DFT results

crystal & space group & case & experiment & functional & remark & result \\
\hline
AlPd$_{6}$Fe$_{2}$ & Fmmm, #69 & - & - & r2SCAN meta-GGA & - & ħω_p 5.24 eV; Fermi-surface rms average of v$_{F}$ 5.70 ×10⁵ m/s; electrical resistivity times electron MFP 13.1 ×10⁻¹⁶ Ω m²; minimum plasma energy ħω_p 5.01 eV; maximum plasma energy ħω_p 5.49 eV; ρλ product along the best axis 11.7 ×10⁻¹⁶ Ω m² \\
Y5NiAu4 & P4/mmm & (110) surface, 9.9 Å film & - & r2SCAN+rVV10 & doubtful: it includes the strain energy of another functional's geometry & surface formation energy 1.25 J m-2 \\
B2 GaCo & - & -1.5% (111) biaxial strain & - & PET-OMat-S (machine-learned potential) & - & energy relative to the unstrained structure 5.878 meV per atom; average in-plane normal stress (+ tensile, − compressive) -5.334 GPa \\
SrB4O7 & Pmn21 & - & - & r2SCAN meta-GGA & - & Kurtz–Perry effective second-harmonic generation coefficient d$_{KP}$ 0.86 pm/V; largest second-harmonic generation d coefficient for all-parallel polarisations 1.59 pm/V; Miller's delta 0.102 pm/V \\
SnO (001) [P4/nmm] on top of PbS (100) [Fm-3m] & - & - & - & r2SCAN+rVV10 with HSE06 band edges & - & E$_{v}$(SnO) - E$_{v}$(PbS) -0.0471 eV \\
ordered Ga$_{0.5}$Al$_{1.5}$O$_{3}$ & P-1, #2 & aluminum-on-gallium antisite, under the most favorable growth conditions for the defect & - & r2SCAN with HSE06 band edges & - & formation energy in the 0 charge state with the Fermi level at the valence band maximum -0.02 eV \\
Al2SiO5 & Pmmn & - & Al2SiO5 (Pnma): formation enthalpy -2590 kJ/mol (298.15 K, solution calorimetry and heat capacities) & HSE06 hybrid DFT & - & formation energy per atom -3.03 eV/atom \\
AlInBaF$_{6}$ & P312, #149 & - & - & GGA-PBEsol & doubtful & direction-averaged hole mass m$_{h}$ (harmonic mean) 1.980 mₑ \\
Al$_{2}$AuAgO$_{4}$ & P-6m2, #187 & - & - & r2SCAN meta-GGA & - & Kurtz–Perry effective second-harmonic generation coefficient d$_{KP}$ 1.52 pm/V; largest second-harmonic generation d coefficient for all-parallel polarisations 2.20 pm/V; Miller's delta 0.009 pm/V \\
FeCo6Al5 & Cmmm & - & - & r2SCAN meta-GGA & - & square root of the a-axis mean-square displacement of Al at 298 K 0.063 angstrom; rms displacement of Al along the b axis at 298 K 0.064 angstrom; rms thermal displacement of Al atoms parallel to c at 298 K 0.062 angstrom \\
HfSiO$_{4}$ & I4$_{1}$/amd, #141 & aluminum at an interstitial site & - & HSE06 hybrid DFT & - & zero-phonon line for hole capture in charge state 0 6.26 eV; lattice relaxation energy for hole capture by the 0 charge state 1.01 eV; average phonon energy for hole capture in charge state 0 74 meV; Huang–Rhys factor (lower bound) for hole capture in the 0 charge state 13.6; classical barrier for nonradiative hole capture in charge state 0 6.83 eV; emission peak energy for radiative hole capture in charge state 0 5.25 eV \\
orthorhombic BeSiN2 & Pna21 & Al on Be's site & - & HSE06 hybrid DFT & further charges may be stable & ε(1+/1−) − E$_{v}$ 5.59 eV; E$_{c}$ − ε(1+/1−) 0.91 eV \\
AlGaN$_{2}$ (000-1)–PdCu interface & - & - & - & r2SCAN with HSE06 band edges & this method failed its lab check & n-type SBH 2.40 eV; p-type SBH 1.79 eV \\
NaTl$_{3}$Nb$_{4}$O$_{17}$P$_{2}$ & Ama2, #40 & - & - & r2SCAN shifted to the HSE06 gap & - & refractive index n (λ → ∞) 2.11; high-frequency relative permittivity 4.45; real refractive index (589 nm) 2.19; double refraction at long wavelengths 0.064; birefringence at 589 nm 0.079; V$_{d}$ 19 \\
AgBiF4 & I41md & - & - & GGA-PBEsol & without LO-TO splitting & ω$_{max}$(Γ) 458 cm⁻¹ \\
Y2Ni4GaGe3 & P-4m2 & - & - & r2SCAN meta-GGA & - & modulus of rigidity 55.0 GPa; tensile modulus 145 GPa; ν 0.32; crystal density 7.38 g/cm3; bulk modulus 133 GPa; universal anisotropy index A^U 0.39 \\
ThSe$_{2}$Cl$_{2}$ & C2/m, #12 & two-dimensional structure, 3L & - & PET-MAD-S 1.6+D3(BJ) (machine-learned potential) & - & energy of cleavage 0.26 J m-2 \\
InScSe$_{3}$ & Cmc2$_{1}$, #36 & - & - & r2SCAN+rVV10 & - & first-order pressure coefficient of the electronic gap -89.8 meV/GPa; calculated V(dE_g/dV) 2.69 eV; calculated V(∂E$_{g}$^dir/∂V) 2.05 eV; bulk modulus 29.9 GPa \\
HoPr$_{2}$K$_{3}$S$_{6}$ & C2/m, #12 & - & - & r2SCAN+rVV10 & - & average QTAIM charge of K 0.81 e; average QTAIM charge of Pr 1.97 e; average QTAIM charge of Ho 1.98 e; average QTAIM charge of S -1.39 e \\
Nb$_{3}$Ca$_{2}$RbO$_{10}$ & P4/mmm, #123 & - & - & r2SCAN meta-GGA & - & V$_{zz}$ at the Rb nucleus 1.88 ×10²¹ V/m²; quadrupole asymmetry parameter for rubidium 0.00; magnitude of C$_{Q}$(Rb) 6.07 MHz; highest ν$_{NQR}$(Rb) 3.04 MHz; V$_{zz}$ at the Ca nucleus 1.01 ×10²¹ V/m²; quadrupole asymmetry parameter for calcium 0.00 \\
Al$_{5}$Cu$_{4}$Si$_{4}$O$_{18}$ & Pm, #6 & - & - & r2SCAN+U+rVV10 & - & energy barrier for interlayer sliding 2.31 meV/Å²; interlayer sliding barrier (at the harder gap if there are two) 2.31 meV/Å² \\
CuLa$_{3}$O$_{6}$ & P2/m, #10 & - & - & r2SCAN with spin–orbit coupling & - & electronic band gap at the r2SCAN+SOC level 1.13 eV \\
AuHgAg$_{2}$I$_{6}$ & P1, #1 & - & - & r2SCAN+rVV10 & - & average QTAIM charge of Ag 0.36 e; average QTAIM charge of Hg 0.43 e; average QTAIM charge of Au 0.15 e; average QTAIM charge of I -0.22 e \\
ordered Al$_{0.5}$InGa$_{0.5}$O$_{3}$ & P-6m2, #187 & - & - & PET-OMat-S (machine-learned potential) & - & B$_{0}$ 174 GPa \\
a-C$_{51}$H$_{49}$ (at.%, ρ = 2.168 g/cm³) & - & - & - & r2SCAN+rVV10 & a learned potential made the glass; the glass is under strong stress & pressure P 24.1 GPa \\
Rb$_{2}$SiS$_{4}$ & C2/m, #12 & - & - & r2SCAN+rVV10 & - & per-atom electron population of the occupied Rb(4p) states 6.0; VBM-referenced center of mass of the occupied Rb 4p partial DOS -9.97 eV; per-atom electron population of the occupied Si(3p) states 2.2; per-atom electron population of the occupied S(3p) states 4.7; VBM-referenced center of mass of the occupied S 3p partial DOS -2.09 eV \\
Y2SnTe & R-3m & - & - & r2SCAN+rVV10 & - & ε$_{2}$ at 0.5 eV excluding the intraband (Drude) term 14; ε$_{2}$ at 0.75 eV excluding the intraband (Drude) term 13; ε$_{2}$ at 1 eV excluding the intraband (Drude) term 15; ε$_{2}$ at 1.25 eV excluding the intraband (Drude) term 15; ε$_{2}$ at 1.5 eV excluding the intraband (Drude) term 14; ε$_{2}$ at 2 eV excluding the intraband (Drude) term 11 \\
LaAsS$_{3}$ & Pna2$_{1}$, #33 & - & - & r2SCAN meta-GGA & - & ratio of bulk to shear moduli (K/G) 2.32; compressional wave velocity 4.15 km s⁻¹; transverse elastic wave velocity v$_{t}$ 2.17 km s⁻¹; Debye-averaged speed of sound 2.43 km s⁻¹; θ$_{Debye}$ 251 K; lower limit of lattice thermal conductivity 0.57 W/(m K) \\
Sr$_{2}$GeI$_{6}$ & R-3m, #166 & - & - & r2SCAN+rVV10 & - & nearest-neighbour Ge–I distance 3.08 angstrom; nearest-neighbour Sr–I distance 3.25 angstrom \\
MoTe$_{2}$ (001) [P2$_{1}$/m]/Zn$_{2}$SnO$_{4}$ (101) [Imma] [spinel (111)] contact & - & - & - & r2SCAN+rVV10 with HSE06 band edges & this method failed a lab check: a barrier's change between two metals on one substrate & n-type SBH 1.75 eV; p-type SBH 1.07 eV \\
Pt2Pd2Fe3Co3 & Pmn21 & 2 + 2 superlattice & - & MACE-MPA-0 (machine-learned potential) & - & VRH shear modulus G 60.51 GPa; modulus of elasticity (Hill average) 162.6 GPa; isotropic Poisson ratio (VRH) 0.343; longitudinal wave speed c$_{L}$ in a polycrystal 4.649 km s⁻¹; transverse wave speed c$_{T}$ in a polycrystalline solid 2.271 km s⁻¹; Θ$_{D}$ (elastic) 319.7 K \\
Ga$_{4}$YCa$_{2}$ & Immm, #71 & - & - & r2SCAN meta-GGA & - & ε$_{2}$ at 0.5 eV excluding the intraband (Drude) term 10; ε$_{2}$ at 0.75 eV excluding the intraband (Drude) term 17; ε$_{2}$ at 1 eV excluding the intraband (Drude) term 27; ε$_{2}$ at 1.25 eV excluding the intraband (Drude) term 23; ε$_{2}$ at 1.5 eV excluding the intraband (Drude) term 15; ε$_{2}$ at 2 eV excluding the intraband (Drude) term 21 \\